{"formula": "Na2Te", "sg": "Fm-3m", "case": "at 1.5 GPa", "xc": "GGA-PBEsol", "remark": "without LO-TO splitting", "highest optical phonon frequency at Γ [1/cm]": 164}
{"formula": "cubic BAs", "case": "biaxial ε∥ = -1.2%, (111) plane", "xc": "GGA-PBEsol", "remark": "without LO-TO splitting", "highest optical phonon frequency at Γ [1/cm]": 714, "measured": "unstrained BAs (zinc blende, F-43m): highest zone-centre phonon = 698 cm⁻¹ (single crystal, 294 K, Raman spectroscopy)"}
{"formula": "Ti3NbN4", "sg": "Pm-3m", "xc": "r²SCAN", "remark": "without LO-TO splitting", "highest optical phonon frequency at Γ [1/cm]": 573}
{"formula": "ZnTe", "case": "(001) biaxial strain, ε∥ = +1.6%, ε⊥ = 0", "xc": "GGA-PBEsol", "remark": "without LO-TO splitting", "highest optical phonon frequency at Γ [1/cm]": 176, "measured": "unstrained ZnTe (zinc blende, F-43m): highest zone-centre phonon = 177 cm⁻¹ (single crystal, 300 K, off-resonance Raman)"}
{"formula": "InGaSSe", "sg": "P-3m1", "xc": "PET-MAD-S 1.6+D3(BJ) (machine-learned potential)", "remark": "without LO-TO splitting", "highest optical phonon frequency at Γ [1/cm]": 317}
{"formula": "NbRuSi2", "sg": "I-4m2", "xc": "PET-OMat-S (machine-learned potential)", "remark": "without LO-TO splitting", "highest optical phonon frequency at Γ [1/cm]": 366}
{"formula": "KBrF4", "sg": "I4/mcm", "xc": "r2SCAN+rVV10", "remark": "without LO-TO splitting", "highest optical phonon frequency at Γ [1/cm]": 518, "measured": "highest zone-centre phonon = 530 cm⁻¹ (Raman spectroscopy)"}
{"formula": "IrPtSi2", "sg": "P4/mmm", "xc": "GGA-PBEsol", "remark": "without LO-TO splitting", "highest optical phonon frequency at Γ [1/cm]": 384}
{"formula": "CaPbF6", "sg": "Fm-3m", "xc": "GGA-PBEsol", "remark": "without LO-TO splitting", "highest optical phonon frequency at Γ [1/cm]": 564}
{"formula": "(NO2)BrF6", "sg": "C2/m", "xc": "r2SCAN+D4", "remark": "without LO-TO splitting", "highest optical phonon frequency at Γ [1/cm]": 2437}
{"formula": "NaSbO2", "sg": "C2/c", "xc": "HSE", "remark": "without LO-TO splitting", "highest optical phonon frequency at Γ [1/cm]": 621}
{"formula": "Na3Sm2(BO3)3", "sg": "Ima2", "xc": "r²SCAN", "remark": "without LO-TO splitting", "highest optical phonon frequency at Γ [1/cm]": 1380}
{"formula": "RuRhAl2", "sg": "P4/mmm", "xc": "r²SCAN", "remark": "without LO-TO splitting", "highest optical phonon frequency at Γ [1/cm]": 353}
{"formula": "NaGe2", "sg": "P-3m1", "xc": "GGA-PBEsol", "remark": "without LO-TO splitting", "highest optical phonon frequency at Γ [1/cm]": 252}
{"formula": "Cs2I3Br", "sg": "C2/m", "xc": "r2SCAN+rVV10", "remark": "without LO-TO splitting", "highest optical phonon frequency at Γ [1/cm]": 138}
{"formula": "RbScTe2", "sg": "R-3m", "xc": "r²SCAN", "remark": "without LO-TO splitting", "highest optical phonon frequency at Γ [1/cm]": 235}
{"formula": "TaRuRhTi", "sg": "P4mm", "xc": "GGA-PBEsol", "remark": "without LO-TO splitting", "highest optical phonon frequency at Γ [1/cm]": 283}
{"formula": "cubic ZnS", "xc": "GGA-PBE", "remark": "without LO-TO splitting", "highest optical phonon frequency at Γ [1/cm]": 263, "measured": "highest zone-centre phonon = 277 cm⁻¹ (Raman scattering at room temperature)"}
{"formula": "NaCoO2", "sg": "C2/m", "xc": "MACE-MPA-0 (machine-learned potential)", "remark": "doubtful: it relaxed to a cell whose proportions differ from the given one's by over 8%; without LO-TO splitting", "highest optical phonon frequency at Γ [1/cm]": 400, "measured": "NaCoO2 (alpha, three-layer hexagonal cell, R-3m): highest zone-centre phonon = 586.4 cm⁻¹ (powder, 300 K, Raman)"}
{"formula": "TaNbSb2", "sg": "Imm2", "xc": "SevenNet-l3i5+D3(BJ) (machine-learned potential)", "remark": "doubtful: it relaxed to a cell whose proportions differ from the given one's by over 8%; without LO-TO splitting", "highest optical phonon frequency at Γ [1/cm]": 226}
{"formula": "Ta3NbC4", "sg": "P4/mmm", "xc": "PET-OMAD-S (machine-learned potential)", "remark": "without LO-TO splitting", "highest optical phonon frequency at Γ [1/cm]": 634}
{"formula": "cassiterite (SnO2)", "case": "ε_[001] = +1%, uniaxial", "xc": "AM05", "remark": "without LO-TO splitting", "highest optical phonon frequency at Γ [1/cm]": 715, "measured": "unstrained SnO2 (rutile (cassiterite), P42/mnm): highest zone-centre phonon = 773 cm⁻¹ (Raman)"}
{"formula": "D022 NbAl3", "sg": "I4/mmm", "xc": "GGA-PBEsol", "remark": "without LO-TO splitting", "highest optical phonon frequency at Γ [1/cm]": 361}
{"formula": "OsO2", "sg": "P42/mnm", "case": "at 5 GPa", "xc": "GGA-PBEsol", "remark": "without LO-TO splitting", "highest optical phonon frequency at Γ [1/cm]": 767, "measured": "OsO2 (rutile, P42/mnm) at ambient pressure: highest zone-centre phonon = 727 cm⁻¹ (B2g, highest of Raman-active modes only, Raman scattering)"}